Simulation summary

- Hf2TiPt4Sb4 (I-42m, #121), at T = 300 K: r²SCAN lattice heat conductivity 10 W/(m·K), lattice contribution to thermal conductivity in the isotopically pure limit 10 W/(m·K), polycrystalline lattice thermal conductivity (100 nm grain size) 4.8 W/(m·K), lattice component of thermal diffusivity 5.8 mm²/s, C_V per unit volume 1.77 MJ/(m³ K), C_v-weighted anharmonic phonon linewidth as % of frequency 0.45
- ScNbSe4 (C2/m): r²SCAN (remark: without LO-TO splitting) highest-frequency Γ mode without LO–TO splitting 318 cm^-1
- Hf4Co7Si6 (Im-3m, #229): r²SCAN unscreened plasma energy of the conduction electrons 1.40 eV, lowest plasmon energy 20.37 eV, absorptance averaged over the solar spectrum in the opaque limit 46 %, light transmittance τ_v of a 10 nm layer 21 %, mean ε2 over 800–2500 nm (interband only, no Drude term) 18
- PdCu3 on Si(110): r2SCAN with HSE06 band edges (remark: this method failed its lab check) n-type Schottky barrier 0.51 eV, p-type Schottky barrier 0.61 eV
- Sr4PbO6 (R-3c, #167): HSE06 computed bandgap 3.45 eV
- SrB4O7 (Pmn21): r²SCAN volume 8.4 Å3/atom; vs observed: volume 8.37 Å³/atom (diffraction)
- TaPtS2Se2 (Cm, #8): rev-vdW-DF2 volume 20.6 Å3/atom
- Sc3GeN (Pm-3m, #221): r²SCAN CIELAB lightness 63, CIE a* 6, CIELAB yellow-blue coordinate b* -6, chroma C* 8
- Y2AuZn5 (Cmcm, #63): r²SCAN reflectivity (450 nm) 52 %, reflectivity (550 nm) 61 %, reflectivity (633 nm) 71 %, reflectivity (650 nm) 71 %
- Hf2PtS2Se4 (Cm, #8), uniaxially strained by +2% along [001]: r2SCAN+D3(BJ) (remark: doubtful) hole conductivity effective mass (directional harmonic mean) 0.422 m_0
- Mg2Sn3O8 (C2/m, #12), 119Sn nuclear gamma resonance (NGR) spectrum: r²SCAN mean IS (vs. CaSnO3 or SnO2) 0.21 mm/s
- Zr2CrIn (P4/mmm): r²SCAN average QTAIM charge of Zr 0.94 e, average QTAIM charge of Cr -0.89 e, average QTAIM charge of In -0.99 e
- ScMg2Au (F-43m, #216): r²SCAN Sc 3d electron count per atom (filled states) 2.3, mean energy of the filled scandium 3d states measured from the Fermi level -1.46 eV, Au 5d electron count per atom (filled states) 9.6, mean energy of the filled gold 5d states measured from the Fermi level -4.94 eV
- Ca2ZnIn5 (I4/mmm, #139): r²SCAN unscreened plasma energy of the conduction electrons 6.43 eV, lowest principal unscreened plasma frequency 6.34 eV, lowest plasmon energy 11.61 eV, plasmonic quality factor −ε_1/ε_2 at 633 nm 1.8, absorptance averaged over the solar spectrum in the opaque limit 17 %, light transmittance τ_v of a 10 nm layer 22 %
- Bi2Ge3Se6 (R3m, #160), electrons as charge carriers: HSE06 + SOC absolute Seebeck coefficient S(T = 900 K) at doping level N = 1e+18 cm⁻³ -10 μV K⁻¹, absolute Seebeck coefficient S(T = 900 K) at doping level N = 1e+19 cm⁻³ -10 μV K⁻¹, absolute Seebeck coefficient S(T = 900 K) at doping level N = 1e+20 cm⁻³ -12 μV K⁻¹, absolute Seebeck coefficient S(T = 900 K) at doping level N = 1e+21 cm⁻³ -26 μV K⁻¹
- KNaCeBr6 (P4_2nm, #102): r2SCAN+rVV10 basal-plane hole effective mass 2.3 m_0, hole eff. mass (c direction) 3.2 m_0
- cubic tricopper nitride, Cu self-interstitial, assuming phase equilibrium with the bulk decomposition products: r2SCAN with HSE06 band edges formation energy in the +1 charge state with the Fermi level at the valence band maximum -0.62 eV, formation energy in the 0 charge state with the Fermi level at the valence band maximum 0.23 eV
- RbCuAl2Te4 (Ama2): r2SCAN+rVV10 magnetization M 0.00 μ_B/atom
- CsCl-type ZrRu, electrons as charge carriers: r2SCAN + SOC (remark: The undoped crystal's own electrons and holes change the coefficient by 10 μV/K or more up to 10²¹ per cm³ at 300 K, up to 10²¹ at 600 K and up to 10²¹ at 900 K, and the second set's often at heavier doping and lower temperature too. Those values, of which some even have their sign reversed, hang on the overlap, and on giving electrons and holes the same relaxation time. HSE06 gives these bands no gap) absolute Seebeck coefficient S(T = 300 K) at doping level N = 1e+18 cm⁻³ 4 μV K⁻¹, absolute Seebeck coefficient S(T = 300 K) at doping level N = 1e+19 cm⁻³ 4 μV K⁻¹, absolute Seebeck coefficient S(T = 300 K) at doping level N = 1e+20 cm⁻³ 4 μV K⁻¹, absolute Seebeck coefficient S(T = 300 K) at doping level N = 1e+21 cm⁻³ 3 μV K⁻¹
- BaPd4In2Sn (R-3m, #166): r²SCAN computed bandgap 0.00 eV
- (100)-oriented YMn2Ge2 surface (I4/mmm, #139), 3.9 Å thin film: PBEsol+DMFT long-time d-shell moment in the paramagnet (maximum over sites) 3.093 μ_B, max. d-shell μ_inst 3.342 μ_B
- YAgSe2 (P-42_1m, #113), electrons as charge carriers: r2SCAN + SOC absolute Seebeck coefficient S(T = 300 K) at doping level N = 1e+18 cm⁻³ -377 μV K⁻¹, absolute Seebeck coefficient S(T = 300 K) at doping level N = 1e+19 cm⁻³ -190 μV K⁻¹, absolute Seebeck coefficient S(T = 300 K) at doping level N = 1e+20 cm⁻³ -64 μV K⁻¹, absolute Seebeck coefficient S(T = 300 K) at doping level N = 1e+21 cm⁻³ -51 μV K⁻¹
- LaPdAl3 (I4mm, #107): r²SCAN theoretical density 5.30 g/cc, E_hull (compound itself excluded from the hull) -16 meV per atom, cohesive energy of the solid 4.51 eV/atom, DOS(E_F) 0.47 per eV per atom
- Ta2Si3C4Ge (I-4m2), -3% biaxial strain in the (110) plane: PBEsol (remark: without LO-TO splitting) highest-frequency Γ mode without LO–TO splitting 787 cm^-1